Calculated properties

When AgBaMg4Zn2 [No. 166] is calculated with r2SCAN, the unscreened free-electron (Drude) plasma energy is 4.81 eV, the minimum principal-axis bare plasma energy ħω_p,min is 2.41 eV, the lowest plasmon energy ħω_pl is 9.48 eV, the plasmonic FOM (−Re ε/Im ε) at 633 nm is 0.50, the fraction of incident sunlight absorbed by an opaque specimen is 28 % and the VLT (10 nm film) is 21 %.

We ran r2SCAN on C2CuTh2 [No. 139] and found that its CIE L* is 69, its a* (CIELAB colour) is 3, its CIE 1976 b* coordinate is 1 and its colour coordinate C* (CIELAB) is 3.

In experiments on Ba2GaSe4 (P21/c), a = 13.239, b = 6.431, c = 20.643 Å (single crystal, single-crystal X-ray diffraction, on the paper's own axes). When Ba2GaSe4 [No. 14] is calculated with PBEsol, the cell length a is 13.124 Å, the b-axis length is 6.398 Å, the c-axis length is 20.398 Å and the lattice angle β is 104.26 °.

When B4HoMo [No. 55] (temp. 600 K) is calculated with r2SCAN, the median mean free path (MFP) of heat-conducting phonons is 89 nm, the median phonon group velocity (heat-carrying modes) is 4.3 km s⁻¹ and the median lifetime of heat-carrying phonons is 20 ps.

We ran r2SCAN+rVV10 on C13H11N [No. 7] and found that its convex hull distance ΔE_hull is 182 meV atom⁻¹, its cohesive energy is 5.21 eV atom⁻¹ and its crystallographic density Dx is 1.29 g/cm3.

We ran r2SCAN on Ag3AlMgZn [No. 63] and found that its spectral extent of optical hyperbolicity is 0.00 eV and its ⟨ε2^inter⟩ (800–2500 nm) is 19.

When YInS3 [P21/m] is calculated with r2SCAN+rVV10, the avg. Bader charge (Y) is 2.05 e, the avg. Bader charge (In) is 1.41 e and the avg. Bader charge (S) is -1.15 e.

We ran r2SCAN on C2Hf3N [No. 71] and found that its wavelength at the reflectance minimum is 570 nm and its reflectance at the local minimum of the reflection spectrum is 25 %.

We ran r2SCAN on Sc6Ni7Al16 [Fm-3m] and found that its modulus of rigidity (G) is 81.7 GPa, its Young's modulus E is 201 GPa, its Poisson ratio is 0.23, its crystallographic density Dx is 4.24 g/cm3, its bulk modulus (K) is 123 GPa and its Ranganathan–Ostoja-Starzewski anisotropy index is 0.17.

When a (101)-oriented surface of AsBaHMg [No. 129] (slab thickness = 11.9 Å) is calculated with PBEsol, the specific surface energy is 0.7 J m-2.

When AsGeSe2Th4 [No. 10] is calculated with r2SCAN+rVV10, the ħω_p is 4.75 eV, the rms Fermi velocity ⟨v_F²⟩^(1/2) is 6.26 ×10⁵ m/s, the interconnect figure of merit ρλ is 14.4 ×10⁻¹⁶ Ω m², the ωp,min is 4.66 eV, the plasma frequency along the direction where it is highest is 4.91 eV and the resistivity–mean free path product along the best axis is 14.0 ×10⁻¹⁶ Ω m².

When Bi7Cs3 [No. 19] is calculated with HSE06, the calculated Eg^dir is 0.49 eV.

When amorphous Ge0.32Sb0.2Se0.28S0.2 is calculated with r2SCAN with HSE06's shift (remark: a learned potential made the glass; this method failed a lab check: Tauc gap, between like materials), the calculated optical band gap Eg from the Tauc plot is 0.939 eV.

When AsPZr [No. 62] is calculated with r2SCAN, the density of electronic states at εF is 0.10 per eV per atom.

We ran r2SCAN on CdHg4MgS6 [No. 8] (under uniaxial strain of -0.8% in the [100] direction) and found that its calculated band gap is 0.7 eV.

When BaPdSn2 [No. 63] is calculated with r2SCAN, the electric field gradient (EFG) Vzz at barium nuclei is 3.55 ×10²¹ V/m², the (Vxx − Vyy)/Vzz at the Ba site is 0.57, the magnitude of the Ba quadrupole coupling constant is 20.3 MHz, the highest zero-field quadrupole resonance frequency of the Ba nuclei is 10.7 MHz, the electric field gradient (EFG) Vzz at palladium nuclei is -2.60 ×10²¹ V/m² and the (Vxx − Vyy)/Vzz at the Pd site is 0.59.

We ran r2SCAN on Bi2O7Te2 [No. 12] and found that its band-gap shift per unit pressure is 66.4 meV/GPa, its calculated ∂Eg/∂(ln V) is -1.80 eV, its calculated dE_g^dir/d ln V is -2.02 eV and its bulk modulus (K) is 27.1 GPa.

We ran r2SCAN and r2SCAN+rVV10 on As2S5 [No. 43] and found that its highest polar longitudinal optical phonon frequency is 507 cm-1.

We ran HSE12s on a (100)-oriented surface of GaIr2SiY [No. 129] (slab thickness = 10.2 Å) (remark: doubtful: it includes the strain energy of another functional's geometry) and found that its specific surface energy is 1.8 J m-2.

When Ti2AgCuGa2 [P-6m2] (at 12 GPa) is calculated with r2SCAN, the cell length a is 4.220 Å, the c-axis length is 5.514 Å, the crystallographic density Dx is 7.941 g/cm3, the ⟨dNN⟩ is 2.515 Å and the mean bond length between the Cu site and its 11 nearest neighbours is 2.681 Å.

We ran r2SCAN on K2O6PaSb [No. 123] and found that its m*_DOS (electrons) is 1.1 m₀, its 300 K effective density of conduction-band states NC is 2.9e+19 cm^-3, its energy offset of the second conduction band from the first is 0.26 eV, its mh is 2.9 m₀, its hole density-of-states effective mass is 6.0 m₀ and its effective density of states in the valence band at 300 K is 3.7e+20 cm^-3.

Measurements on Nb2O5 (α) find an electron mass of 4 m_e (oxygen-deficient, n-type, Seebeck effect). When Nb2O5 [No. 55] is calculated with r2SCAN (remark: doubtful), the me* is 0.77 m₀.

We ran r2SCAN on Al3Mg3Sc2 [No. 6] and found that its stiffness coefficient c11 is 145 GPa, its stiffness coefficient c12 is 32.5 GPa, its stiffness coefficient c13 is 32.1 GPa, its stiffness coefficient c22 is 116 GPa, its stiffness coefficient c23 is 42.8 GPa and its stiffness coefficient c33 is 115 GPa.

When Fe2Ni3PtRe4 [No. 99] is calculated with MACE-MPA-0 (machine-learned potential), the elastic modulus C11 is 223.8 GPa, the elastic modulus C12 is 300.0 GPa, the elastic modulus C13 is 242.9 GPa, the elastic modulus C33 is 381.4 GPa and the elastic modulus C44 is 140.3 GPa.

When MnSe3TlY [No. 63] is calculated with HSE06, the calculated Eg^dir is 2.58 eV and the calculated band gap including spin-orbit coupling is 2.37 eV.

When Bi2Te3 (R-3m) is measured, the electronic permittivity is 50 (along c). We ran r2SCAN+rVV10 and r2SCAN on Bi2Te3 [No. 42] and found that its mean optical dielectric constant is 18.07.

When Ga4N3P [No. 160] is calculated with HSE06, the density of states within about 0.2 eV of the Fermi energy is 0.039 states/eV per atom.

We ran r2SCAN on GeNdSi [No. 74] and found that its modulus of rigidity (G) is 24 GPa and its Young's modulus E is 66 GPa.

We ran r2SCAN+U on NaLaCoWO6 [P21] and found that its average Bader volume of Na is 8.4 Å^3, its average Bader volume of La is 17.1 Å^3, its average Bader volume of Co is 9.0 Å^3, its average Bader volume of W is 8.6 Å^3 and its average Bader volume of O is 13.0 Å^3.

We ran r2SCAN on Fe2LaP2 [No. 139] (remark: The state that began with all its spins parallel has lost its moments, and lies 107 meV per spin above this order in r2SCAN, which is far less than parallel spins do in the model. So its spins don't follow the model, and none of these values can be relied on) and found that its ⟨μ_spin(Fe)⟩ including induced moments is 2.36 Bohr magnetons.

We ran r2SCAN+rVV10 on BeIn2Se4 [I-4] and found that its electric field gradient (EFG) Vzz at beryllium nuclei is -0.027 ×10²¹ V/m², its (Vxx − Vyy)/Vzz at the Be site is 0.00, its magnitude of the Be quadrupole coupling constant is 0.035 MHz, its highest zero-field quadrupole resonance frequency of the Be nuclei is 0.017 MHz, its electric field gradient (EFG) Vzz at selenium nuclei is -20.9 ×10²¹ V/m² and its (Vxx − Vyy)/Vzz at the Se site is 0.25.

We ran r2SCAN on Mg6ScY3 [No. 11] and found that its (ρλ)_max (worst transport axis) is 29.9 ×10⁻¹⁶ Ω m² and its transport spin polarization is 5 %.